Compound & Space group & Case & Method & Remark & Formation energy from the elements [eV/atom] & observed \\
\hline
Sc$_{5}$TiAl$_{3}$ & P6$_{3}$/mcm, No. 193 & - & DFT-r2SCAN & - & -0.4 & - \\
Pb2GeSeTe2 & Imm2 & - & DFT-r2SCAN & - & -0.4 & - \\
Hf$_{4}$ZnAlC$_{2}$ & P$\bar{6}$m2, No. 187 & - & DFT-r2SCAN & - & -0.7 & - \\
Ca$_{3}$TmSb$_{3}$ & Cc, No. 9 & - & r2SCAN+rVV10 & - & -1.3 & - \\
Ca4AuCu3 & Pmm2 & - & DFT-r2SCAN & - & -0.3 & - \\
TiCo$_{2}$Cu & P4/mmm, No. 123 & - & DFT (LDA) & - & -0.3 & - \\
Y$_{3}$Al$_{2}$ & P4/mbm, No. 127 & - & DFT-r2SCAN & - & -0.4 & Y3Al2 (P42/mnm): formation enthalpy = -234.4 kJ/mol (Calvet calorimetry) \\
sinoite (disilicon dinitride oxide) & - & - & rev-vdW-DF2 & - & -1.7 & formation enthalpy = -925 kJ/mol (sinoite, 298.15 K) \\
WReTe4 & P-1 & sheet, 1 layer & HSE06+D3(BJ) & doubtful: it includes the strain energy of another functional's geometry & 0.1 & - \\
GaS (gallium(II) sulfide) & Pnnm, No. 58 & started as Pnnm & DFT (LDA) & doubtful: it includes the strain energy of another functional's geometry & -0.7 & GaS (P63/mmc): formation enthalpy = -194.1 kJ/mol, or -1.006 eV/atom (298 K) \\
La$_{2}$Rh$_{3}$PdSb$_{4}$ & P$\bar{4}$m2, No. 115 & - & DFT-r2SCAN & - & -1.0 & - \\
Zr$_{5}$ZnBi$_{3}$ & P6$_{3}$/mcm, No. 193 & - & DFT-r2SCAN & - & -0.5 & - \\
RbCuMnTeS & C222$_{1}$, No. 20 & - & DFT (LDA) & not the ground state; doubtful: it includes the strain energy of another functional's geometry & -0.4 & - \\
Pt$_{4}$B & I4$_{1}$/amd, No. 141 & - & DFT-r2SCAN & - & -0.1 & - \\
ordered Nb$_{2}$In$_{0.5}$Ga$_{0.5}$ & C2/m, No. 12 & - & DFT-HSE06 & - & -0.1 & - \\
LiCuPtO$_{4}$ & Imma, No. 74 & - & DFT-r2SCAN & - & -1.0 & - \\
Ta5Nb5Mn2 & Pmmm & - & DFT-PBEsol & - & 0.0 & - \\
PdAuIn & Imma, No. 74 & - & DFT-PBEsol & - & -0.3 & - \\
Cu$_{2}$MgSiTeSe$_{3}$ & Cm, No. 8 & - & DFT-r2SCAN & - & -0.6 & - \\
KPt$_{5}$Ge$_{2}$ & Immm, No. 71 & - & DFT-r2SCAN & - & -0.4 & - \\
La$_{4}$MgRh & F$\bar{4}$3m, No. 216 & - & DFT-r2SCAN & - & -0.4 & - \\
Mg$_{2}$Nb$_{2}$MoO$_{8}$ & C2/c, No. 15 & - & r2SCAN+U & - & -2.8 & - \\
PbBi$_{2}$O$_{4}$ & R$\bar{3}$m, No. 166 & - & optB86b-vdW & - & -1.2 & - \\
AgNi(SO$_{4}$)$_{2}$ & R$\bar{3}$, No. 148 & - & DFT-r2SCAN & - & -1.2 & - \\
Sr$_{3}$CoO$_{6}$ & C2/m, No. 12 & - & optB86b-vdW & doubtful: it includes the strain energy of another functional's geometry & -2.1 & - \\
Li$_{4}$LaPd$_{2}$ & P4$_{2}$/mnm, No. 136 & - & DFT-r2SCAN & - & -0.4 & - \\
NiAl$_{2}$O$_{4}$ (nickel aluminum oxide) & Cm, No. 8 & - & r2SCAN+U & - & -2.8 & NiAl2O4 (cubic, Fd-3m): formation enthalpy = -1920.5 kJ/mol (298 K) \\
ordered In$_{0.75}$Ga$_{0.25}$Se & Cm, No. 8 & - & PET-OMAD-S+D3(BJ) (machine-learned potential) & - & -0.4 & - \\
γ-tungsten oxide (W$_{18}$O$_{49}$) & - & - & r2SCAN+rVV10, corrected for spin-orbit coupling & - & -2.3 & formation enthalpy = -2.13 eV/atom (monoclinic) \\
Sr2RhFeSn2 & P-4m2 & - & SevenNet-0 (machine-learned potential) & not the ground state & -0.4 & - \\
Sc$_{4}$W$_{2}$Si$_{3}$C$_{3}$ & C2/c, No. 15 & - & DFT-r2SCAN & - & -0.6 & - \\
LaBi3O4I4 & Amm2 & - & r2SCAN+rVV10 & - & -1.6 & - \\